C₂₄H₂₆Cr (P-1, no. 2) / r2SCAN+rVV10 shifted to the HSE06 gap / index of refraction at 589 nm along a principal axis tilted 25° from a: 1.65 / refractive index at 589 nm in a direction 37° from the b axis: 1.87 / refractive index at 589 nm in a direction 53° from the b axis: 2.31
Ca₃La₃(BO₃)₅ (P6₃mc, no. 186) / r2SCAN shifted to the HSE06 gap / ordinary index n_o at 589 nm (E ⊥ c): 1.81 / refractive index along the c axis at 589 nm: 1.79
Cs₂PdBi₂ (Cmcm, no. 63) / r2SCAN shifted to the HSE06 gap + spin-orbit coupling / refractive index n along [100] at λ = 589 nm: 2.92 / refractive index along the b axis at 589 nm: 2.69 / refractive index along the c axis at 589 nm: 1.93
AgInO(SeO₄) (C2/c, no. 15) / r2SCAN shifted to the HSE06 gap / index of refraction at 589 nm approximately perpendicular to the bc-plane: 1.92 / n (λ = 589 nm, E at 5° to c): 1.95 / refractive index along the b axis at 589 nm: 1.96
NdOsH₅ (Cmcm, no. 63) / r2SCAN shifted to the HSE06 gap / refractive index n along [100] at λ = 589 nm: 2.77 / refractive index along the b axis at 589 nm: 2.75 / refractive index along the c axis at 589 nm: 3.26
CoOs(NH₃)₆(SCN)₆ (P-1, no. 2) / r2SCAN+rVV10 shifted to the HSE06 gap / refractive index at 589 nm in a direction 58° from the b axis: 1.89 / index of refraction at 589 nm along a principal axis tilted 32° from a: 2.13 / n (λ = 589 nm, E at 29° to c): 2.21
RaYbSi₄N₇ (P6₃mc, no. 186) / r2SCAN shifted to the HSE06 gap / ordinary index n_o at 589 nm (E ⊥ c): 2.08 / refractive index along the c axis at 589 nm: 2.07
Tl3BiSb2Te6 (C2/m) / r2SCAN+rVV10 shifted to the HSE06 gap / n (λ = 589 nm, E at 29° to c): 6.57 / index of refraction at 589 nm along a principal axis tilted 47° from a: 6.81 / refractive index along the b axis at 589 nm: 6.78
ReSe2Cl12 (Fdd2) / r2SCAN+rVV10 shifted to the HSE06 gap / refractive index n along [100] at λ = 589 nm: 2.29 / refractive index along the b axis at 589 nm: 2.32 / refractive index along the c axis at 589 nm: 2.35
Na3Y2InO6 (C2/m) / r2SCAN shifted to the HSE06 gap / refractive index at 589 nm normal to the ab plane: 1.80 / refractive index n along [100] at λ = 589 nm: 1.89 / refractive index along the b axis at 589 nm: 1.89
monoclinic CoC₂O₄·2H₂O / r2SCAN+U+rVV10 shifted to the HSE06 gap / index of refraction at 589 nm along a principal axis tilted 3° from a: 1.52 / refractive index at 589 nm nearly normal to the ab plane: 1.64 / refractive index along the b axis at 589 nm: 1.82
LiTi(CO₃)(PO₄) (P2₁, no. 4) / r2SCAN shifted to the HSE06 gap / index of refraction at 589 nm along a principal axis tilted 6° from a: 1.69 / refractive index along the b axis at 589 nm: 1.70 / refractive index at 589 nm nearly normal to the ab plane: 1.74
C₈H₁₅ClN₂O (P-1, no. 2) / r2SCAN+rVV10 shifted to the HSE06 gap / index of refraction at 589 nm along a principal axis tilted 21° from a: 1.57 / refractive index at 589 nm in a direction 30° from the b axis: 1.70 / n (λ = 589 nm, E at 17° to c): 1.72
NaBa₃NbO₆ (R-3c, no. 167) / r2SCAN shifted to the HSE06 gap / ordinary index n_o at 589 nm (E ⊥ c): 2.03 / refractive index along the c axis at 589 nm: 2.02
RbLiCl₂ (Cmcm, no. 63) / r2SCAN+rVV10 shifted to the HSE06 gap / refractive index n along [100] at λ = 589 nm: 1.60 / refractive index along the b axis at 589 nm: 1.61 / refractive index along the c axis at 589 nm: 1.60
Bi₂ZnPtO₆ (P2₁/c, no. 14) / r2SCAN shifted to the HSE06 gap / refractive index at 589 nm normal to the ab plane: 2.68 / refractive index along the b axis at 589 nm: 2.69 / refractive index n along [100] at λ = 589 nm: 2.89
La₅O₄(TeO₃)₂Cl₃ (C2/m, no. 12) / r2SCAN shifted to the HSE06 gap / n (λ = 589 nm, E at 21° to c): 1.92 / refractive index along the b axis at 589 nm: 1.97 / index of refraction at 589 nm along a principal axis tilted 19° from a: 2.02
TbZn₃As₃ (P6₃/mmc, no. 194) / r2SCAN shifted to the HSE06 gap / ordinary index n_o at 589 nm (E ⊥ c): 4.39 / refractive index along the c axis at 589 nm: 5.01
PdRe₂O₈ (P-3, no. 147) / r2SCAN+rVV10 shifted to the HSE06 gap / ordinary index n_o at 589 nm (E ⊥ c): 2.12 / refractive index along the c axis at 589 nm: 2.09
CsRbCaBr₄ (I4mm, no. 107) / r2SCAN+rVV10 shifted to the HSE06 gap / ordinary index n_o at 589 nm (E ⊥ c): 1.69 / refractive index along the c axis at 589 nm: 1.70
Fe(NH₃)₂PO₄ (Pnma, no. 62) / r2SCAN+U shifted to the HSE06 gap / refractive index n along [100] at λ = 589 nm: 1.72 / refractive index along the b axis at 589 nm: 1.78 / refractive index along the c axis at 589 nm: 1.72
Tl₂HI₂ (C2/m, no. 12) / r2SCAN+rVV10 shifted to the HSE06 gap / n (λ = 589 nm, E at 9° to c): 2.52 / refractive index along the b axis at 589 nm: 2.65 / index of refraction at 589 nm approximately perpendicular to the bc-plane: 2.70
CsScGeS₄ (P2₁/m, no. 11) / r2SCAN+rVV10 shifted to the HSE06 gap / n (λ = 589 nm, E at 32° to c): 2.29 / refractive index along the b axis at 589 nm: 2.34 / index of refraction at 589 nm along a principal axis tilted 13° from a: 2.45
germanium(IV) oxide (I-4m2, no. 119) / r2SCAN shifted to the HSE06 gap / ordinary index n_o at 589 nm (E ⊥ c): 1.58 / refractive index along the c axis at 589 nm: 1.59 [expt.: GeO2 (P3221): refractive index 1.695 (single crystal, at 589 nm, in the basal plane, polarizing microscope); GeO2 (α-quartz type, P3121): refractive index 1.735 (along c)]
BaBi4Ti4O15 (I4/mmm) / r2SCAN shifted to the HSE06 gap / ordinary index n_o at 589 nm (E ⊥ c): 2.57 / refractive index along the c axis at 589 nm: 2.53
AgSiF₅ (C2/c, no. 15) / r2SCAN shifted to the HSE06 gap / n(589 nm) for E ⊥ bc: 1.46 / refractive index along the b axis at 589 nm: 1.46 / refractive index along the c axis at 589 nm: 1.47
Rb2ZrAs2S6 (P-3) / r2SCAN+rVV10 shifted to the HSE06 gap / ordinary index n_o at 589 nm (E ⊥ c): 2.99 / refractive index along the c axis at 589 nm: 2.34
Ba₂CaCrN₄ (Pmmn, no. 59) / r2SCAN shifted to the HSE06 gap / refractive index n along [100] at λ = 589 nm: 2.70 / refractive index along the b axis at 589 nm: 2.77 / refractive index along the c axis at 589 nm: 2.67
C₁₂H₁₂O₃SeW (P-1, no. 2) / r2SCAN+rVV10 shifted to the HSE06 gap / refractive index at 589 nm in a direction 39° from the b axis: 1.93 / index of refraction at 589 nm along a principal axis tilted 51° from a: 2.11 / n (λ = 589 nm, E at 36° to c): 2.12
ZnNiTiO4 (P4122) / r2SCAN+U shifted to the HSE06 gap / ordinary index n_o at 589 nm (E ⊥ c): 2.19 / refractive index along the c axis at 589 nm: 2.18
LiMnPaSe₄ (Imma, no. 74) / r2SCAN+rVV10 shifted to the HSE06 gap / refractive index n along [100] at λ = 589 nm: 3.10 / refractive index along the b axis at 589 nm: 3.42 / refractive index along the c axis at 589 nm: 3.34
Ba2RhO3F (P4/nmm) / r2SCAN shifted to the HSE06 gap / ordinary index n_o at 589 nm (E ⊥ c): 3.14 / refractive index along the c axis at 589 nm: 2.38